- ErZn12 (I4/mmm): r2SCAN (remark: metallic, and in good metals electrons carry most of the heat) electronic contribution to the thermal conductivity at room temperature (Wiedemann–Franz law) 73 W/(m K), K/G 1.58, speed of longitudinal sound waves 4.68 km s⁻¹, sound velocity v_T (shear mode) 2.74 km s⁻¹, average sound velocity 3.04 km s⁻¹, θ_Debye 367 K, lower limit of lattice thermal conductivity 0.93 W/(m K)
- ScPdGa5 (P4/mmm): r2SCAN (remark: metallic, and in good metals electrons carry most of the heat) electronic contribution to the thermal conductivity at room temperature (Wiedemann–Franz law) 44 W/(m K), K/G 2.38, speed of longitudinal sound waves 4.58 km s⁻¹, sound velocity v_T (shear mode) 2.38 km s⁻¹, average sound velocity 2.66 km s⁻¹, θ_Debye 307 K, lower limit of lattice thermal conductivity 0.78 W/(m K)
- Ni4RhAl5 (P4/mmm): r2SCAN (remark: metallic, and in good metals electrons carry most of the heat) electronic contribution to the thermal conductivity at room temperature (Wiedemann–Franz law) 89 W/(m K), K/G 2.07, speed of longitudinal sound waves 6.82 km s⁻¹, sound velocity v_T (shear mode) 3.70 km s⁻¹, average sound velocity 4.13 km s⁻¹, θ_Debye 536 K, lower limit of lattice thermal conductivity 1.5 W/(m K)
- NiCu3 (Pmmm): r2SCAN (remark: metallic, and in good metals electrons carry most of the heat) electronic contribution to the thermal conductivity at room temperature (Wiedemann–Franz law) 250 W/(m K), K/G 2.80, speed of longitudinal sound waves 5.35 km s⁻¹, sound velocity v_T (shear mode) 2.63 km s⁻¹, average sound velocity 2.95 km s⁻¹, θ_Debye 394 K, lower limit of lattice thermal conductivity 1.2 W/(m K)
- Ru3PdAl4 (Pmmm): r2SCAN (remark: metallic, and in good metals electrons carry most of the heat) electronic contribution to the thermal conductivity at room temperature (Wiedemann–Franz law) 81 W/(m K), K/G 1.77, speed of longitudinal sound waves 6.76 km s⁻¹, sound velocity v_T (shear mode) 3.84 km s⁻¹, average sound velocity 4.27 km s⁻¹, θ_Debye 535 K, lower limit of lattice thermal conductivity 1.4 W/(m K)
- Sc3NbO (Pm-3m): r2SCAN (remark: metallic, and in good metals electrons carry most of the heat) electronic contribution to the thermal conductivity at room temperature (Wiedemann–Franz law) 9.7 W/(m K), K/G 2.10, speed of longitudinal sound waves 6.09 km s⁻¹, sound velocity v_T (shear mode) 3.28 km s⁻¹, average sound velocity 3.67 km s⁻¹, θ_Debye 421 K, lower limit of lattice thermal conductivity 1.1 W/(m K)
- Cu3GaS4 (I-42m): Boltzmann equation in r²SCAN (remark: without scattering by electrons; metallic, and in good metals electrons carry most of the heat; the lattice part leaves out scattering by electrons, so may be too high) κ_e at room temperature (Wiedemann–Franz, r2SCAN) 26.00 W/(m K), ratio of κ_L in the most conductive direction to that in the least conductive at room temperature (Boltzmann transport, r²SCAN) 1.07, smallest principal value of the lattice thermal conductivity tensor at room temperature from the Boltzmann transport equation with r²SCAN 21.03 W/(m K), average lattice thermal conductivity at room temperature from the Boltzmann transport equation with r2SCAN 21.50 W/(m K)
- Ni3Si4 (R-3m): r2SCAN (remark: metallic, and in good metals electrons carry most of the heat) electronic contribution to the thermal conductivity at room temperature (Wiedemann–Franz law) 66 W/(m K), K/G 2.54, speed of longitudinal sound waves 7.05 km s⁻¹, sound velocity v_T (shear mode) 3.58 km s⁻¹, average sound velocity 4.02 km s⁻¹, θ_Debye 512 K, lower limit of lattice thermal conductivity 1.4 W/(m K)
- Y6MgAl5 (Cmmm): r2SCAN (remark: metallic, and in good metals electrons carry most of the heat) electronic contribution to the thermal conductivity at room temperature (Wiedemann–Franz law) 27 W/(m K), K/G 1.54, speed of longitudinal sound waves 5.41 km s⁻¹, sound velocity v_T (shear mode) 3.19 km s⁻¹, average sound velocity 3.54 km s⁻¹, θ_Debye 366 K, lower limit of lattice thermal conductivity 0.79 W/(m K)
- dimolybdenum carbide (Pnnm): r2SCAN (remark: metallic, and in good metals electrons carry most of the heat) electronic contribution to the thermal conductivity at room temperature (Wiedemann–Franz law) 33 W/(m K), K/G 1.95, speed of longitudinal sound waves 7.54 km s⁻¹, sound velocity v_T (shear mode) 4.16 km s⁻¹, average sound velocity 4.64 km s⁻¹, θ_Debye 597 K, lower limit of lattice thermal conductivity 1.6 W/(m K); vs experiment: Mo2C (Pbcn): longitudinal speed of sound = 6.906 km/s (polycrystal, ultrasonic pulse-echo), transverse speed of sound = 3.905 km/s (polycrystal, ultrasonic pulse-echo), mean speed of sound = 4.343 km/s (polycrystal, ultrasonic pulse-echo); MoC0.5 (α-Mo2C, orthorhombic, Pbcn): Debye temperature = 473 K (calorimetric, carbon ordered, low-temperature heat capacity)
- V2Mo5 (C2/m): r2SCAN (remark: metallic, and in good metals electrons carry most of the heat) electronic contribution to the thermal conductivity at room temperature (Wiedemann–Franz law) 130 W/(m K), K/G 2.39, speed of longitudinal sound waves 6.52 km s⁻¹, sound velocity v_T (shear mode) 3.38 km s⁻¹, average sound velocity 3.78 km s⁻¹, θ_Debye 458 K, lower limit of lattice thermal conductivity 1.2 W/(m K)
- TiMoP2 (P-3m1): r2SCAN (remark: metallic, and in good metals electrons carry most of the heat) electronic thermal conductivity at room temperature from the Wiedemann–Franz law (PBEsol) 25 W/(m K), K/G 1.47, speed of longitudinal sound waves 7.67 km s⁻¹, sound velocity v_T (shear mode) 4.58 km s⁻¹, average sound velocity 5.07 km s⁻¹, θ_Debye 615 K, lower limit of lattice thermal conductivity 1.6 W/(m K)
- CaCu2Ga3 (P6/mmm): r2SCAN (remark: metallic, and in good metals electrons carry most of the heat) electronic contribution to the thermal conductivity at room temperature (Wiedemann–Franz law) 69 W/(m K), K/G 1.53, speed of longitudinal sound waves 5.08 km s⁻¹, sound velocity v_T (shear mode) 3.00 km s⁻¹, average sound velocity 3.33 km s⁻¹, θ_Debye 389 K, lower limit of lattice thermal conductivity 0.95 W/(m K)
- AgAu5Si (P4/mmm): r2SCAN (remark: metallic, and in good metals electrons carry most of the heat) electronic contribution to the thermal conductivity at room temperature (Wiedemann–Franz law) 78 W/(m K), K/G 5.06, speed of longitudinal sound waves 3.39 km s⁻¹, sound velocity v_T (shear mode) 1.34 km s⁻¹, average sound velocity 1.52 km s⁻¹, θ_Debye 174 K, lower limit of lattice thermal conductivity 0.50 W/(m K)
- NbMoB2 (Amm2): r2SCAN (remark: metallic, and in good metals electrons carry most of the heat) electronic contribution to the thermal conductivity at room temperature (Wiedemann–Franz law) 51 W/(m K), K/G 1.47, speed of longitudinal sound waves 8.38 km s⁻¹, sound velocity v_T (shear mode) 5.00 km s⁻¹, average sound velocity 5.54 km s⁻¹, θ_Debye 745 K, lower limit of lattice thermal conductivity 2.1 W/(m K)
- TiTaAlN (P-6m2): r2SCAN (remark: metallic, and in good metals electrons carry most of the heat) electronic contribution to the thermal conductivity at room temperature (Wiedemann–Franz law) 28 W/(m K), K/G 1.67, speed of longitudinal sound waves 6.50 km s⁻¹, sound velocity v_T (shear mode) 3.75 km s⁻¹, average sound velocity 4.16 km s⁻¹, θ_Debye 522 K, lower limit of lattice thermal conductivity 1.4 W/(m K)